Calculated properties

Task: estimate the r2SCAN+U result for Hg2Mn3O8 [C2/m, No. 12].
Answer: vibrational entropy at 50 K 25 J/(mol K), vibrational entropy at 100 K 70 J/(mol K), vibrational entropy at 200 K 165 J/(mol K), vibrational entropy at 298 K 252 J/(mol K), vibrational entropy at 600 K 445 J/(mol K) and vibrational entropy at 1000 K 602 J/(mol K)

Q: What does r²SCAN give for CaBe(PO4)F [P21/c, No. 14]?
A: The vibrational entropy at 50 K is 4.8 J/(mol K), the vibrational entropy at 100 K is 24.0 J/(mol K), the vibrational entropy at 200 K is 73.6 J/(mol K), the vibrational entropy at 298 K is 117.6 J/(mol K), the vibrational entropy at 600 K is 224.0 J/(mol K) and the vibrational entropy at 1000 K is 316.0 J/(mol K).

Q: What does r2SCAN+rVV10 give for Cs2NaLi2I5 [C2/m]?
A: The vibrational entropy at 50 K is 129 J/(mol K), the vibrational entropy at 100 K is 250 J/(mol K), the vibrational entropy at 200 K is 400 J/(mol K), the vibrational entropy at 298 K is 495 J/(mol K), the vibrational entropy at 600 K is 665 J/(mol K) and the vibrational entropy at 1000 K is 792 J/(mol K).

Q: What does r²SCAN give for Y2Pd2O7 [Fd-3m]?
A: The vibrational entropy at 50 K is 8 J/(mol K), the vibrational entropy at 100 K is 40 J/(mol K), the vibrational entropy at 200 K is 118 J/(mol K), the vibrational entropy at 298 K is 190 J/(mol K), the vibrational entropy at 600 K is 354 J/(mol K) and the vibrational entropy at 1000 K is 487 J/(mol K).

Task: estimate the r²SCAN result for Mn3B4 [Immm].
Answer: vibrational entropy at 50 K 1.4 J/(mol K), vibrational entropy at 100 K 12.6 J/(mol K), vibrational entropy at 200 K 51.8 J/(mol K), vibrational entropy at 298 K 92.4 J/(mol K), vibrational entropy at 600 K 189.7 J/(mol K) and vibrational entropy at 1000 K 272.3 J/(mol K)

Q: What does r²SCAN give for CuV2O6 [P-1]?
A: The vibrational entropy at 50 K is 12.6 J/(mol K), the vibrational entropy at 100 K is 43.2 J/(mol K), the vibrational entropy at 200 K is 109.8 J/(mol K), the vibrational entropy at 298 K is 167.4 J/(mol K), the vibrational entropy at 600 K is 297.0 J/(mol K) and the vibrational entropy at 1000 K is 404.1 J/(mol K).

Task: estimate the r2SCAN+rVV10 result for H9Si3N [P-1, No. 2].
Answer: vibrational entropy at 50 K 22 J/(mol K), vibrational entropy at 100 K 56 J/(mol K), vibrational entropy at 200 K 114 J/(mol K), vibrational entropy at 298 K 162 J/(mol K), vibrational entropy at 600 K 287 J/(mol K) and vibrational entropy at 1000 K 411 J/(mol K)

Q: What does r²SCAN give for stannite-type Cu2HgGeS4?
A: The vibrational entropy at 50 K is 42.4 J/(mol K), the vibrational entropy at 100 K is 102.4 J/(mol K), the vibrational entropy at 200 K is 200.0 J/(mol K), the vibrational entropy at 298 K is 270.4 J/(mol K), the vibrational entropy at 600 K is 403.2 J/(mol K) and the vibrational entropy at 1000 K is 503.2 J/(mol K).

Q: What does r²SCAN give for La2HfO5 [Cmcm, No. 63]?
A: The vibrational entropy at 50 K is 16.0 J/(mol K), the vibrational entropy at 100 K is 54.4 J/(mol K), the vibrational entropy at 200 K is 130.4 J/(mol K), the vibrational entropy at 298 K is 191.2 J/(mol K), the vibrational entropy at 600 K is 316.8 J/(mol K) and the vibrational entropy at 1000 K is 415.2 J/(mol K).

Q: What does r2SCAN+rVV10 give for arsenic pentafluoride (AsF5) [P63/mmc, No. 194]?
A: The vibrational entropy at 50 K is 37.2 J/(mol K), the vibrational entropy at 100 K is 75.0 J/(mol K), the vibrational entropy at 200 K is 129.6 J/(mol K), the vibrational entropy at 298 K is 171.0 J/(mol K), the vibrational entropy at 600 K is 259.8 J/(mol K) and the vibrational entropy at 1000 K is 332.4 J/(mol K).

Task: estimate the r²SCAN result for RbPbIO6 [P6322].
Answer: vibrational entropy at 50 K 32.4 J/(mol K), vibrational entropy at 100 K 76.5 J/(mol K), vibrational entropy at 200 K 153.0 J/(mol K), vibrational entropy at 298 K 216.0 J/(mol K), vibrational entropy at 600 K 351.0 J/(mol K) and vibrational entropy at 1000 K 459.9 J/(mol K)

Q: What does r2SCAN+rVV10 give for InTe [P-6m2]?
A: The vibrational entropy at 50 K is 20.6 J/(mol K), the vibrational entropy at 100 K is 43.6 J/(mol K), the vibrational entropy at 200 K is 74.2 J/(mol K), the vibrational entropy at 298 K is 93.4 J/(mol K), the vibrational entropy at 600 K is 127.6 J/(mol K) and the vibrational entropy at 1000 K is 153.0 J/(mol K).
In experiments on InTe (I4/mcm), the standard entropy is 102 J/(mol K) (298.15 K, adiabatic calorimetry).

Task: estimate the r2SCAN+rVV10 result for MnGe2Te4 [R-3m, No. 166].
Answer: vibrational entropy at 50 K 50.4 J/(mol K), vibrational entropy at 100 K 128.1 J/(mol K), vibrational entropy at 200 K 233.1 J/(mol K), vibrational entropy at 298 K 300.3 J/(mol K), vibrational entropy at 600 K 420.0 J/(mol K) and vibrational entropy at 1000 K 508.9 J/(mol K)

Q: What does r²SCAN give for SrCa3IrO6 [C2]?
A: The vibrational entropy at 50 K is 13 J/(mol K), the vibrational entropy at 100 K is 57 J/(mol K), the vibrational entropy at 200 K is 158 J/(mol K), the vibrational entropy at 298 K is 241 J/(mol K), the vibrational entropy at 600 K is 414 J/(mol K) and the vibrational entropy at 1000 K is 550 J/(mol K).

Task: estimate the r²SCAN result for BaBe2Si2O7 [Pmn21, No. 31].
Answer: vibrational entropy at 50 K 12 J/(mol K), vibrational entropy at 100 K 42 J/(mol K), vibrational entropy at 200 K 107 J/(mol K), vibrational entropy at 298 K 169 J/(mol K), vibrational entropy at 600 K 325 J/(mol K) and vibrational entropy at 1000 K 463 J/(mol K)

Q: What does r2SCAN+U give for CsCrP2O7 [P21/c, No. 14]?
A: The vibrational entropy at 50 K is 20 J/(mol K), the vibrational entropy at 100 K is 57 J/(mol K), the vibrational entropy at 200 K is 132 J/(mol K), the vibrational entropy at 298 K is 196 J/(mol K), the vibrational entropy at 600 K is 343 J/(mol K) and the vibrational entropy at 1000 K is 471 J/(mol K).

Q: What does r²SCAN give for spinel cadmium chromium selenide (CdCr2Se4)?
A: The vibrational entropy at 50 K is 24.5 J/(mol K), the vibrational entropy at 100 K is 79.1 J/(mol K), the vibrational entropy at 200 K is 171.5 J/(mol K), the vibrational entropy at 298 K is 234.5 J/(mol K), the vibrational entropy at 600 K is 352.8 J/(mol K) and the vibrational entropy at 1000 K is 441.0 J/(mol K).

Q: What does r2SCAN+rVV10 give for SrMgBiF [P4/nmm, No. 129]?
A: The vibrational entropy at 50 K is 20.8 J/(mol K), the vibrational entropy at 100 K is 55.2 J/(mol K), the vibrational entropy at 200 K is 109.6 J/(mol K), the vibrational entropy at 298 K is 146.0 J/(mol K), the vibrational entropy at 600 K is 213.6 J/(mol K) and the vibrational entropy at 1000 K is 264.4 J/(mol K).

Task: estimate the r²SCAN result for Ba2AgF8 [Immm, No. 71].
Answer: vibrational entropy at 50 K 38 J/(mol K), vibrational entropy at 100 K 112 J/(mol K), vibrational entropy at 200 K 241 J/(mol K), vibrational entropy at 298 K 334 J/(mol K), vibrational entropy at 600 K 515 J/(mol K) and vibrational entropy at 1000 K 651 J/(mol K)

Task: estimate the r²SCAN result for thenardite (Na2SO4) [Fddd].
Answer: vibrational entropy at 50 K 11.2 J/(mol K), vibrational entropy at 100 K 42.0 J/(mol K), vibrational entropy at 200 K 100.1 J/(mol K), vibrational entropy at 298 K 144.9 J/(mol K), vibrational entropy at 600 K 242.2 J/(mol K) and vibrational entropy at 1000 K 324.1 J/(mol K)
Measurements on it find a standard entropy of 35.73 cal/(mol K) (thenardite, 298.15 K).

Task: estimate the r²SCAN result for Cu3VSeS3 [R3m, No. 160].
Answer: vibrational entropy at 50 K 24.8 J/(mol K), vibrational entropy at 100 K 74.4 J/(mol K), vibrational entropy at 200 K 165.6 J/(mol K), vibrational entropy at 298 K 232.8 J/(mol K), vibrational entropy at 600 K 364.0 J/(mol K) and vibrational entropy at 1000 K 464.0 J/(mol K)

Q: What does r²SCAN give for KCa(NH2)3 [P21/c]?
A: The vibrational entropy at 50 K is 20 J/(mol K), the vibrational entropy at 100 K is 57 J/(mol K), the vibrational entropy at 200 K is 131 J/(mol K), the vibrational entropy at 298 K is 191 J/(mol K), the vibrational entropy at 600 K is 319 J/(mol K) and the vibrational entropy at 1000 K is 426 J/(mol K).

Q: What does r²SCAN give for boron suboxide (B6O) [R-3m, No. 166]?
A: The vibrational entropy at 50 K is 0.0 J/(mol K), the vibrational entropy at 100 K is 2.1 J/(mol K), the vibrational entropy at 200 K is 14.0 J/(mol K), the vibrational entropy at 298 K is 35.0 J/(mol K), the vibrational entropy at 600 K is 107.8 J/(mol K) and the vibrational entropy at 1000 K is 182.0 J/(mol K).
Experiment gives B0.857143O0.142857 (alloy, R-3m) a standard entropy of 5.621 J/(mol K) (298.15 K).

Q: What does r2SCAN+rVV10 give for Cr2TiTe4 [C2/m]?
A: The vibrational entropy at 50 K is 31.5 J/(mol K), the vibrational entropy at 100 K is 96.6 J/(mol K), the vibrational entropy at 200 K is 195.3 J/(mol K), the vibrational entropy at 298 K is 260.4 J/(mol K), the vibrational entropy at 600 K is 379.4 J/(mol K) and the vibrational entropy at 1000 K is 468.3 J/(mol K).

Q: What does r²SCAN give for α-RbN3 [I4/mcm]?
A: The vibrational entropy at 50 K is 18.8 J/(mol K), the vibrational entropy at 100 K is 48.8 J/(mol K), the vibrational entropy at 200 K is 90.4 J/(mol K), the vibrational entropy at 298 K is 118.4 J/(mol K), the vibrational entropy at 600 K is 173.2 J/(mol K) and the vibrational entropy at 1000 K is 218.4 J/(mol K).
As measured, RbN3 (I4/mcm) has a standard entropy of 120 J/(mol K) (tetragonal, 298 K).

Task: estimate the r2SCAN+U result for NaSmCoWO6 [P21].
Answer: vibrational entropy at 50 K 14 J/(mol K), vibrational entropy at 100 K 54 J/(mol K), vibrational entropy at 200 K 140 J/(mol K), vibrational entropy at 298 K 212 J/(mol K), vibrational entropy at 600 K 364 J/(mol K) and vibrational entropy at 1000 K 485 J/(mol K)

Q: What does r2SCAN+U give for lanthanum cobalt manganite (La2CoMnO6) [R-3, No. 148]?
A: The vibrational entropy at 50 K is 16 J/(mol K), the vibrational entropy at 100 K is 57 J/(mol K), the vibrational entropy at 200 K is 144 J/(mol K), the vibrational entropy at 298 K is 217 J/(mol K), the vibrational entropy at 600 K is 372 J/(mol K) and the vibrational entropy at 1000 K is 494 J/(mol K).

Task: estimate the r²SCAN result for Sc4TiN5 [I4/mmm, No. 139].
Answer: vibrational entropy at 50 K 2 J/(mol K), vibrational entropy at 100 K 20 J/(mol K), vibrational entropy at 200 K 84 J/(mol K), vibrational entropy at 298 K 149 J/(mol K), vibrational entropy at 600 K 297 J/(mol K) and vibrational entropy at 1000 K 419 J/(mol K)

Q: What does r²SCAN give for BaCa(HPO4)2 [P21/c, No. 14]?
A: The vibrational entropy at 50 K is 21 J/(mol K), the vibrational entropy at 100 K is 70 J/(mol K), the vibrational entropy at 200 K is 162 J/(mol K), the vibrational entropy at 298 K is 238 J/(mol K), the vibrational entropy at 600 K is 412 J/(mol K) and the vibrational entropy at 1000 K is 566 J/(mol K).

Task: estimate the r²SCAN result for Co5Ge [Cmmm, No. 65].
Answer: vibrational entropy at 50 K 9.6 J/(mol K), vibrational entropy at 100 K 46.8 J/(mol K), vibrational entropy at 200 K 121.2 J/(mol K), vibrational entropy at 298 K 174.0 J/(mol K), vibrational entropy at 600 K 274.8 J/(mol K) and vibrational entropy at 1000 K 350.4 J/(mol K)

Task: estimate the r2SCAN+U result for KNiAsO4 [R-3].
Answer: vibrational entropy at 50 K 9.1 J/(mol K), vibrational entropy at 100 K 37.8 J/(mol K), vibrational entropy at 200 K 96.6 J/(mol K), vibrational entropy at 298 K 144.9 J/(mol K), vibrational entropy at 600 K 249.2 J/(mol K) and vibrational entropy at 1000 K 333.2 J/(mol K)

Task: estimate the r²SCAN result for ErAu3Al7 [R-3c].
Answer: vibrational entropy at 50 K 34 J/(mol K), vibrational entropy at 100 K 109 J/(mol K), vibrational entropy at 200 K 241 J/(mol K), vibrational entropy at 298 K 337 J/(mol K), vibrational entropy at 600 K 518 J/(mol K) and vibrational entropy at 1000 K 657 J/(mol K)